Reported measurements

| formula | conventional cell volume, measured |
|---|---|
| Co9S8 (cobalt pentlandite, Fm-3m, 68 atoms per cell) | 991.9 Å³, or 14.59 Å³ per atom |
| TaS2 (1T, P-3m1, Z = 1, 298 K, powder X-ray diffraction) | 57.68 Å³, or 19.23 Å³ per atom |
| HgPt2Se3 (P-3m1, Z = 2, powder X-ray diffraction) | 247.6 Å³, or 20.63 Å³ per atom |
| NaOsO3 (Pnma, 20 atoms per cell, powder, X-ray diffraction at ambient conditions) | 217.2 Å³, or 10.86 Å³ per atom |
| CuC2S2N2 (P-1, Z = 1, 300 K, diffraction) | 120.7 Å³, or 17.25 Å³ per atom |
| H8C5S2O3 (P21/c, Z = 4, 150 K, diffraction) | 818.9 Å³, or 11.37 Å³ per atom |
| MgFe2O4 (spinel, Fd-3m, 56 atoms per cell, inversion 0.90) | 584.3 Å³, or 10.43 Å³ per atom |
| CeNi5 (P6/mmm, Z = 1, powder X-ray diffraction) | 82.83 Å³, or 13.80 Å³ per atom |
| Sr(NO3)2 (Pa-3, 36 atoms per cell, 293 K) | 470.9 Å³, or 13.08 Å³ per atom |
| CeNiIn4 (Cmcm, 24 atoms per cell, single crystal, single-crystal XRD) | 537.8 Å³, or 22.41 Å³ per atom |
| GdRh2 (MgCu2 type, Fd-3m, 24 atoms per cell, Rh-rich sample) | 416.8 Å³, or 17.37 Å³ per atom |
| NiSe (NiAs type, P63/mmc, 4 atoms per cell) | 62.18 Å³, or 15.55 Å³ per atom |
| C5H10O3N2 (P212121, 80 atoms per cell, diffraction) | 636.5 Å³, or 7.96 Å³ per atom |
| KCo2As2 (ThCr2Si2-type body-centred tetragonal, I4/mmm, Z = 2, single crystal, 300 K, single-crystal XRD) | 197.4 Å³, or 19.74 Å³ per atom |
| FeSi2 (Cmce, 48 atoms per cell) | 604 Å³, or 12.58 Å³ per atom |
| KBi2 (Fd-3m, 24 atoms per cell, powder XRD of crushed flux-grown crystals) | 863.7 Å³, or 35.99 Å³ per atom |
| Ag3P11 (Cm, 28 atoms per cell, diffraction) | 568.8 Å³, or 20.31 Å³ per atom |
| Cs3SnTe3 (C2/c, Z = 8, 223 K, diffraction) | 2547 Å³, or 45.48 Å³ per atom |
| K2Zn5As4 (Cmcm, 44 atoms per cell, 173 K, diffraction) | 949.2 Å³, or 21.57 Å³ per atom |
| ThSiO4 (thorite, I41/amd, 24 atoms per cell) | 321.6 Å³, or 13.40 Å³ per atom |
| LaCrGe3 (P63/mmc, 10 atoms per cell, single crystal, 295 K, single-crystal X-ray diffraction) | 192 Å³, or 19.20 Å³ per atom |
| Ta4Te9I4O (C2/c, Z = 4, 298 K, diffraction) | 2289 Å³, or 31.80 Å³ per atom |
| Si3N4 (spinel-type high-pressure modification, Fd-3m, 56 atoms per cell) | 463.3 Å³, or 8.27 Å³ per atom |
| SiO2 (β-quartz, P6222, 9 atoms per cell, high-temperature phase) | 118.9 Å³, or 13.21 Å³ per atom |